Calculated properties

RaPb5S6 [C2/m] by HSE06 => calculated direct gap E_g^dir 1.62 eV, calculated band gap including spin-orbit coupling 1.13 eV, calculated lowest direct bandgap including spin-orbit interaction 1.13 eV
Na2TiOS2 [P2_1/c, #14] by HSE06 => calculated direct gap E_g^dir 3.66 eV
CsCrSnSe4 [Pm, #6] by HSE06 => calculated direct gap E_g^dir 1.51 eV, calculated band gap including spin-orbit coupling 1.02 eV
Tl2HgGeSe4 [I-42m, #121] by HSE06 => calculated direct gap E_g^dir 1.17 eV, calculated band gap including spin-orbit coupling 0.95 eV, calculated lowest direct bandgap including spin-orbit interaction 0.95 eV [measured: band gap = 1.28 eV (tetragonal I-42m, 300 K, optical absorption)]
CuNb2O6 [Pbcn] by r2SCAN => calculated direct gap E_g^dir 1.41 eV
Rb3Pr2AcTe6 [C2/m, #12] by HSE06 (remark: 4f levels left out) => calculated direct gap E_g^dir 2.56 eV, calculated band gap including spin-orbit coupling 1.84 eV, calculated lowest direct bandgap including spin-orbit interaction 2.43 eV
actinium chloride [P6_3/m, #176] by r2SCAN+rVV10 => calculated direct gap E_g^dir 5.58 eV, calculated band gap including spin-orbit coupling 5.50 eV
BiBO3 [P21/c] by r2SCAN => calculated direct gap E_g^dir 3.69 eV, calculated band gap including spin-orbit coupling 3.23 eV